First-principles data

CaCu2V2O8 in P-1 was studied in r2SCAN+U, where its volume equals 12.7 Å3/atom. Within HSE06 hybrid DFT, ordered Zr0.75Ti0.25As in P3m1 (under 7.5 GPa) is found to have a volume of 18.4 Å3/atom. Rb3OBr in Pnma was studied in r2SCAN+rVV10, where its volume equals 30.9 Å3/atom. Al3BN2P2 in P-4m2 was studied in rev-vdW-DF2, where its volume equals 13.1 Å3/atom. Experimentally, Zn2BaAs2 (Pnma) has a volume of 23.19 Å³/atom (diffraction). Within optB88-vdW, Zn2BaAs2 in P-3m1 is found to have a volume of 24.6 Å3/atom. Within r2SCAN+U, AmCu6O8Cl in Fm-3m is found to have a volume of 12.4 Å3/atom. When MoO3 (Pnma) is measured, the volume is 12.69 Å³/atom (diffraction). molybdic oxide (MoO3) in P2_12_12_1 was studied in r2SCAN meta-GGA, where its volume equals 15.1 Å3/atom. Within B3LYP, Ti3AlDyCa3O12 in Pc is found to have a volume of 11.1 Å3/atom. Measurements on Na4SiSe4 (Pnma) find a volume of 25.83 Å³/atom (294 K, diffraction). Na4SiSe4 in Pnma was studied in r2SCAN+rVV10, where its volume equals 25.4 Å3/atom. Experiment gives unstrained Li6UO6 (R-3m) a volume of 11.35 Å³/atom (diffraction). Within r2SCAN meta-GGA, hexalithium uranate (Li6UO6) in R-3m (+1% uniaxial strain parallel to [1-100]) is found to have a volume of 11.5 Å3/atom. Within MACE-MPA-0 (machine-learned potential), PtNiYB2C in Cmmm (m/n superlattice, m = 2, n = 2) is found to have a volume of 12.0 Å3/atom. Within DFT (PBEsol), ordered In0.25Al0.75P0.5As0.5 in Amm2 is found to have a volume of 22.8 Å3/atom. ordered Si0.5Ge0.5O2 in I4_1/a was studied in HSE06+D3(BJ), where its volume equals 10.9 Å3/atom. Within DFT (PBEsol), InCu6Pt in P-6m2 (under 5 GPa) is found to have a volume of 12.6 Å3/atom. Within r2SCAN+rVV10, Al4Cu2Co in C2/m is found to have a volume of 13.1 Å3/atom. Ga2LuYTe6 in Cm was studied in vdW-DF-cx, where its volume equals 33.3 Å3/atom. InAl2N3 in I-4m2 was studied in DFT (PBEsol), where its volume equals 12.0 Å3/atom. Zr2RuOsFe2Sn2 in P-42m was studied in HISS, where its volume equals 15.7 Å3/atom. Experimentally, Pt3V (Pm-3m) has a volume of 14.49 Å³/atom (diffraction). Pt3V in P6_3/mmc was studied in SevenNet-0 (machine-learned potential), where its volume equals 15.0 Å3/atom. Zn8Mg3Sr3 in Immm was studied in r2SCAN meta-GGA, where its volume equals 21.9 Å3/atom. Within r2SCAN meta-GGA, CdHg2Th in Fm-3m is found to have a volume of 24.5 Å3/atom. Heusler AlVMn2 was studied in HSE06+D3, where its volume equals 14.3 Å3/atom. MoCu2O4 in Fddd was studied in r2SCAN+U, where its volume equals 14.3 Å3/atom. Within HSE06+D3, BaAs2Cl8 in C2/m is found to have a volume of 29.9 Å3/atom.